CsFeSiO4 (P63) by r²SCAN+U+rVV10 → atomic volume 17 Å³/atom
Si3NbN4 (Pm-3m) by LDA → density of states within about 0.2 eV of the Fermi energy 0.415 states/eV per atom
MgSn2O5 (Cmcm) by G0W0 from r²SCAN → theoretical E_g^G₀W₀ 4.45 eV
Heusler TiCu2In by PBEsol → cell length a 6.153 Å, mass density 8.264 g/cc, nearest-neighbor distance averaged over all atoms 2.664 Å [experimental value: a = 6.228 Å (X-ray diffraction)]